Computed values

When monoclinic Rb₂PbSe₂ [#14] is calculated with a learned potential, harmonic, at constant volume, without any electrons' part, on a structure that the potential relaxed and DFT didn't, the harmonic heat capacity at 298 K by a learned potential is 122.5 J/(mol K).
We ran a learned potential, harmonic, at constant volume, without any electrons' part, on a structure that the potential relaxed and DFT didn't on tetragonal PbY₂O₂ [#139] and found that its harmonic heat capacity at 298 K by a learned potential is 104.5 J/(mol K).
We ran PET-MAD, harmonic, at constant volume, on a structure that the potential relaxed and DFT didn't on triclinic PtGa₂SiS₆ [#2] and found that its harmonic heat capacity at 298 K by a learned potential is 217 J/(mol K).
When Rb5ZnGeBr3 [P21/m] is calculated with PET-MAD, harmonic, at constant volume, on a structure that the potential relaxed and DFT didn't, the harmonic heat capacity at 298 K by a learned potential is 246 J/(mol K).
We ran PET-MAD, harmonic, at constant volume, on a structure that the potential relaxed and DFT didn't on monoclinic Ge₂WO₅ [#9] and found that its harmonic heat capacity at 298 K by a learned potential is 156.0 J/(mol K).
When LiGdGe30Te24Se8 [Cm] (element: Li) is calculated with a learned potential, harmonic, at constant volume, without any electrons' part, on a structure that the potential relaxed and DFT didn't, the harmonic heat capacity at 298 K by a learned potential is 1555 J/(mol K).
We ran PET-MAD, harmonic, at constant volume, on a structure that the potential relaxed and DFT didn't on triclinic Ir₃BSb [#2] and found that its harmonic heat capacity at 298 K by a learned potential is 110.0 J/(mol K).
When hexagonal Hf₂BTe [#194] is calculated with a learned potential, harmonic, at constant volume, on a structure that the potential relaxed and DFT didn't, the harmonic heat capacity at 298 K by a learned potential is 86.8 J/(mol K).
We ran a learned potential, harmonic, at constant volume, without any electrons' part, on a structure that the potential relaxed and DFT didn't on monoclinic ZnBe₂Si₃N₆ [#8] and found that its harmonic heat capacity at 298 K by a learned potential is 164 J/(mol K).
When rhombohedral Ba₄HfO₆ [#167] is calculated with a learned potential, harmonic, at constant volume, without any electrons' part, on a structure that the potential relaxed and DFT didn't, the harmonic heat capacity at 298 K by a learned potential is 240 J/(mol K).
When trigonal Hf₂(CN₂)N₂ [#164] is calculated with a learned potential, harmonic, at constant volume, without any electrons' part, on a structure that the potential relaxed and DFT didn't, the harmonic heat capacity at 298 K by a learned potential is 118.3 J/(mol K).
We ran PET-MAD, harmonic, at constant volume, on a structure that the potential relaxed and DFT didn't on monoclinic AgGeSiTe₄ [#13] and found that its harmonic heat capacity at 298 K by a learned potential is 165.9 J/(mol K).
When monoclinic Ta₂SiO₇ [#5] is calculated with PET-MAD, harmonic, at constant volume, on a structure that the potential relaxed and DFT didn't, the harmonic heat capacity at 298 K by a learned potential is 177 J/(mol K).
We ran a learned potential, harmonic, at constant volume, without any electrons' part, on a structure that the potential relaxed and DFT didn't on K2Ba3Mg2H12 [R-3m] and found that its harmonic heat capacity at 298 K by a learned potential is 277 J/(mol K).
We ran a learned potential, harmonic, at constant volume, without any electrons' part, on a structure that the potential relaxed and DFT didn't on trigonal Ba₁₀(O₂)(PO₄)₆ [#147] and found that its harmonic heat capacity at 298 K by a learned potential is 756 J/(mol K).
When LaTiAs2 [Pbcm] is calculated with PET-OMat, harmonic, at constant volume, on a structure that the potential relaxed and DFT didn't, the harmonic heat capacity at 298 K by a learned potential is 94.8 J/(mol K).
When Pt4CuSb3 [P63/mmc] is calculated with PET-MAD, harmonic, at constant volume, on a structure that the potential relaxed and DFT didn't, the harmonic heat capacity at 298 K by a learned potential is 193.6 J/(mol K).
We ran a learned potential, harmonic, at constant volume, without any electrons' part, on a structure that the potential relaxed and DFT didn't on rhombohedral Fe₃CoGa [#166] and found that its harmonic heat capacity at 298 K by a learned potential is 114.0 J/(mol K).
When monoclinic Cu₄WO₅ [#8] is calculated with PET-MAD, harmonic, at constant volume, on a structure that the potential relaxed and DFT didn't, the harmonic heat capacity at 298 K by a learned potential is 197 J/(mol K).
We ran a learned potential, harmonic, at constant volume, without any electrons' part, on a structure that the potential relaxed and DFT didn't on rhombohedral Ti₃ON [#161] and found that its harmonic heat capacity at 298 K by a learned potential is 95.0 J/(mol K).
When CsSb2S4 [P-1] is calculated with a learned potential, harmonic, at constant volume, without any electrons' part, on a structure that the potential relaxed and DFT didn't, the harmonic heat capacity at 298 K by a learned potential is 162.4 J/(mol K).
We ran PET-OMat, harmonic, at constant volume, on a structure that the potential relaxed and DFT didn't on monoclinic Nb₂FeCo [#13] and found that its harmonic heat capacity at 298 K by a learned potential is 93.6 J/(mol K).
We ran PET-MAD, harmonic, at constant volume, on a structure that the potential relaxed and DFT didn't on Ca4HfAs4 [P-43n] and found that its harmonic heat capacity at 298 K by a learned potential is 214.2 J/(mol K).
We ran PET-MAD, harmonic, at constant volume, on a structure that the potential relaxed and DFT didn't on triclinic SnMo₃SiN₅ [#2] and found that its harmonic heat capacity at 298 K by a learned potential is 178 J/(mol K).
We ran a learned potential, harmonic, at constant volume, without any electrons' part, on a structure that the potential relaxed and DFT didn't on β-silver vanadium trioxide (AgVO3) [#8] and found that its harmonic heat capacity at 298 K by a learned potential is 96.0 J/(mol K).
When antifluorite diberyllium carbide (Be2C) is calculated with a learned potential, harmonic, at constant volume, without any electrons' part, on a structure that the potential relaxed and DFT didn't, the harmonic heat capacity at 298 K by a learned potential is 37.2 J/(mol K). As measured, it has a heat capacity of 41.97 J/(mol K) (CaF2 type).
We ran a learned potential, harmonic, at constant volume, without any electrons' part, on a structure that the potential relaxed and DFT didn't on orthorhombic strontium pyroniobate (Sr₂Nb₂O₇) [#46] and found that its harmonic heat capacity at 298 K by a learned potential is 214 J/(mol K). As measured, Sr2Nb2O7 (Cmc21) has a heat capacity of 216.6 J/(mol K) (298.15 K).
When BaNi2Cl6 [P21/c] is calculated with PET-OMat, harmonic, at constant volume, on a structure that the potential relaxed and DFT didn't, the harmonic heat capacity at 298 K by a learned potential is 213.3 J/(mol K).
We ran PET-OMat, harmonic, at constant volume, on a structure that the potential relaxed and DFT didn't on Bi2CrSbS6 [P21/m] and found that its harmonic heat capacity at 298 K by a learned potential is 233 J/(mol K).
When chalcopyrite lithium selenogallate (LiGaSe2) (element: Se) is calculated with a learned potential, harmonic, at constant volume, without any electrons' part, on a structure that the potential relaxed and DFT didn't, the harmonic heat capacity at 298 K by a learned potential is 90.0 J/(mol K). Experiment gives LiGaSe2 (Pna21) a heat capacity of 96.2 J/(mol K) (295 K, calorimetry).
We ran a learned potential, harmonic, at constant volume, without any electrons' part, on a structure that the potential relaxed and DFT didn't on BaAu2GeSe4 [C2221] and found that its harmonic heat capacity at 298 K by a learned potential is 190.4 J/(mol K).
When rhombohedral PbMnZrO₅ [#148] is calculated with PET-OMat, harmonic, at constant volume, on a structure that the potential relaxed and DFT didn't, the harmonic heat capacity at 298 K by a learned potential is 160.0 J/(mol K).